SrAuCd (Pnma) by r2SCAN, for the best-conducting or the mean polarisation -> lowest plasmon resonance energy (max-conductivity or avg. polarization) 7.67 eV
Al₃BN₄ (P-43m) by PET-OMAD-S (machine-learned potential) -> GH 159.2 GPa, modulus of elasticity (Hill average) 385.8 GPa, max. Γ phonon freq. (computed cell) 773.4 1/cm, E_mix (ref. BN and AlN, both F-43m) 212.6 meV atom⁻¹, Hill-averaged Poisson ratio 0.211, Vickers hardness (empirical model) 24.04 GPa
MgZnTe₂ (P-4m2) by DFT (PBEsol) -> formation energy from the elements -0.6 eV per atom
K₂S₂O₇ (C2) by HSE06 hybrid DFT -> formation energy from the elements -1.7 eV per atom [lab value: K2S2O7 (monoclinic, C2/c): formation enthalpy -1984.5 kJ/mol (298 K)]
BiSbSeS₂, sheet by HSE06 hybrid DFT (remark: doubtful) -> E_vac − E_VBM 6.4 eV
Na₂GeRuO₆ (P1) by r2SCAN meta-GGA -> maximum magnetic moment on an individual atom 0.94 μ_B, saturation magnetization 0.00 T, lowest energy among non-FM spin configurations, referenced to FM -13 meV per magnetic atom
antiperovskite Sc3AlC (Pm-3m) by LAK -> average volume per atom 19 Å^3/atom
KLiMg₂H₆ (P-31m) by an optimally tuned hybrid (PBE-based) -> calculated direct–fundamental bandgap difference (optimally tuned hybrid functional) 0.30 eV, tuned short-range Hartree–Fock exchange fraction 43.7 %, spread Ω of the Wannier function used in the optimal tuning 3.90 Å²
zinc-blende CdS by DFT (PBEsol) -> bulk modulus B0 61 GPa [lab value: CdS (wurtzite, P63mc): bulk modulus 62.7 GPa]
brannerite-type MgV₂O₆, gap: G0W0 by the Bethe-Salpeter equation (on r2SCAN's bands, from G0W0's gap) -> calculated optical gap (first bright exciton, based on the G₀W₀ band gap) 3.43 eV
Ge₂O₃Cl₂ (R-3) by r2SCAN+rVV10 -> magnetic moment per atom 0.0 Bohr magnetons per atom
ZrReSi (P31m), Zr-site Hf, 1 in 9 by LAK -> density of states within about 0.4 eV of the Fermi energy 0.235 states/eV per atom
ZnO by revPBE -> average volume per atom 13 Å^3/atom [lab value: volume 11.80 Å³/atom (diffraction)]
MoW₂ (I4/mmm), on the lattice of NbW2 by DFT (PBEsol) (remark: without LO-TO splitting) -> maximum zone-center phonon frequency (no LO-TO splitting) 231 1/cm
Na₄Zn₃Ni₉O₁₆ (P-1) by r2SCAN meta-GGA -> energy relative to competing phases 34 meV atom⁻¹
Tl₃BO₃ (P6₃/m) by r2SCAN meta-GGA -> D_calc 7.94 g/cc, energy relative to competing phases -46 meV atom⁻¹, cohesive energy 4.43 eV per atom
LaPt₂Si₂ (P4/nmm) by r2SCAN meta-GGA -> magnetic moment per atom 0.0 Bohr magnetons per atom
Ba₄Cu₃MoO₁₂ (C2/m) by r2SCAN meta-GGA -> maximum magnetic moment on an individual atom 0.94 μ_B, saturation magnetization 0.00 T, lowest energy among non-FM spin configurations, referenced to FM -18 meV per magnetic atom
AgCuRu (P3m1), on the lattice of AgCuAl by r2SCAN meta-GGA -> calculated energy gap 0.0 eV
bixbyite In₂O₃ by r2SCAN meta-GGA -> wavenumber of the lowest-lying optical phonon at the Brillouin zone centre (negative if imaginary) 98.10 1/cm, orientationally averaged electronic relative permittivity εr,∞ 4.324, long-wavelength refractive index n∞ averaged over polarisation directions 2.079, optical birefringence (extraordinary minus ordinary) 0.000 [lab value: electronic permittivity 4.08 (single crystal), refractive index 2.1]
CdMn₃O₄ (R-3m), start: r²SCAN by G₀W₀@r2SCAN -> r2SCAN+G0W0 band gap 1.50 eV, minimum spin-conserving direct band gap (r2SCAN+G0W0) 1.50 eV, CBM spin splitting (G0W0, r²SCAN starting point) 0.00 eV, VBM spin splitting from G0W0 with an r2SCAN starting point 0.00 eV
CaY₃Te₄ (Pm-3m) by r2SCAN, for the best-conducting or the mean polarisation -> lowest plasmon resonance energy (max-conductivity or avg. polarization) 2.02 eV
RbLi₂F₃ (Pbcn) by r2SCAN meta-GGA -> electronic dielectric permittivity εel (r2SCAN meta-GGA) 2.01
paramontroseite VO2 (Pnma) by PBEsol+DMFT at 600 K -> spectral weight on magnetic ions normalised to the total at the poorer edge of the DMFT energy gap, assigned 0 if there is no gap or a broad band sets it 0.0 %